First-principles data

1. Ca3ZnIn3 (C2/m, No. 12): DFT (r2SCAN) formation energy relative to the convex hull 39 meV atom⁻¹, E_coh 2.63 eV atom⁻¹, N(EF) 0.53 per eV per atom, γ_band 8.75 mJ/(mol K²), D_calc 4.49 g/cm3
2. HfTiAsB (P6_3mc, No. 186), in the unit cell of HfTiAsP: PBEsol+DMFT electronic heat capacity coefficient 4.200 mJ/(mol K²)
3. LaFeSi (P4/nmm, No. 129): DFT (r2SCAN) Cp(300 K) 71.7 J/(mol K), mass-specific heat capacity at room temperature 0.322 kJ/(kg K), electronic heat capacity 1.5 J/(mol K)
4. PbFCl-type CaHCl (P4/nmm, No. 129): DFT (r2SCAN) vibrational entropy at 50 K 4.5 J/(mol K), vibrational entropy at 100 K 19.5 J/(mol K), vibrational entropy at 200 K 46.5 J/(mol K), vibrational entropy at 298 K 66.0 J/(mol K), vibrational entropy at 600 K 107.7 J/(mol K), vibrational entropy at 1000 K 142.8 J/(mol K)
5. Pd3S2 (R32, No. 155): DFT (r2SCAN) formation energy relative to the convex hull 114 meV atom⁻¹, E_coh 3.92 eV atom⁻¹, N(EF) 0.36 per eV per atom, γ_band 4.25 mJ/(mol K²), D_calc 7.41 g/cm3
6. CaPrNiAlO6 (R3, No. 146), element: Ni: r2SCAN, harmonic high-to-low edge ratio of the lowest-lying vibrational band gap at the r2SCAN level (1 if no gap opens) 1, E_ZPE (r2SCAN) 67.9 meV atom⁻¹, DFT (r2SCAN) vibrational entropy at T = 298 K 179 J/(mol K), mean vibration frequency of nickel atoms with the r²SCAN meta-GGA 365 cm-1, mean force constant of Ni (r2SCAN) 533 N/m, RMS displacement of Ni along one axis at 0 K (r2SCAN) 0.0313 Å
7. Fe3B2 (P4/mbm, No. 127): PBEsol+DMFT at 600 K with a fixed double counting DMFT magnetic-ion character of the band-edge states (lesser of the two edge values, 0 if there is no gap or a broad band defines it) 0.00 %, electronic heat capacity coefficient by DMFT 104.5 mJ/(mol K²)
8. Ni2MnGa (I4/mmm, No. 139): DFT (r2SCAN) density at room temperature 8.28 g/cm3, static bulk modulus 164 GPa, bulk modulus B at 0 K 161 GPa, bulk modulus B at room temperature 157 GPa, Cp(300 K) 95.6 J/(mol K), mass-specific heat capacity at room temperature 0.395 kJ/(kg K) [observed: Ni2MnGa (Fm-3m): bulk modulus 133 GPa; Ni2MnGa (L21, Fm-3m): density 8.13 g/cm³ (293 K, X-ray density from cell 5.827 A, X-ray diffraction)]
9. Y12ScC7 (R-3, No. 148): DFT (r2SCAN) formation energy relative to the convex hull 69 meV atom⁻¹, E_coh 5.71 eV atom⁻¹, N(EF) 0.43 per eV per atom, γ_band 20.2 mJ/(mol K²), D_calc 4.58 g/cm3
10. Am2(CN2)3 (C2/m): DFT (r2SCAN) formation energy relative to the convex hull 0.0 meV atom⁻¹, E_coh 5.77 eV atom⁻¹, N(EF) 0.11 per eV per atom, γ_band 3.0 mJ/(mol K²), D_calc 6.62 g/cm3, energy of formation including the spin-orbit interaction -0.691 eV atom⁻¹
11. Ti4AlBi2 (I4/mcm): r2SCAN+DMFT at 600 K with a fixed double counting DMFT magnetic-ion character of the band-edge states (lesser of the two edge values, 0 if there is no gap or a broad band defines it) 0.00 %, electronic heat capacity coefficient by DMFT 36.12 mJ/(mol K²)
12. Pu2Ru2CP2 (C2/m): DFT (r2SCAN) formation energy relative to the convex hull 0.0 meV atom⁻¹, E_coh 5.69 eV atom⁻¹, N(EF) 0.61 per eV per atom, γ_band 10.01 mJ/(mol K²), D_calc 10.74 g/cm3, energy of formation including the spin-orbit interaction -0.896 eV atom⁻¹
13. Nb2CrFe3 (P6_3/mmc, No. 194), +2.4% axial strain in the [0001] direction: PBEsol+DMFT electronic heat capacity coefficient 39.198 mJ/(mol K²)
14. Tl2Ca2RuO6 (C2/m, No. 12): DFT (r2SCAN) formation energy relative to the convex hull 105 meV atom⁻¹, E_coh 4.61 eV atom⁻¹, N(EF) 0.15 per eV per atom, γ_band 3.8 mJ/(mol K²), D_calc 6.55 g/cm3, energy of formation including the spin-orbit interaction -1.710 eV atom⁻¹
15. BaB2O4 (R3c, No. 161): DFT (r2SCAN) vibrational entropy at 50 K 16.1 J/(mol K), vibrational entropy at 100 K 45.5 J/(mol K), vibrational entropy at 200 K 93.8 J/(mol K), vibrational entropy at 298 K 132.3 J/(mol K), vibrational entropy at 600 K 219.8 J/(mol K), vibrational entropy at 1000 K 298.2 J/(mol K)
16. SrMg5Sn3 (Cmcm, No. 63): DFT (r2SCAN) formation energy relative to the convex hull 52 meV atom⁻¹, E_coh 2.58 eV atom⁻¹, N(EF) 0.08 per eV per atom, γ_band 1.80 mJ/(mol K²), D_calc 3.84 g/cm3, energy of formation including the spin-orbit interaction -0.346 eV atom⁻¹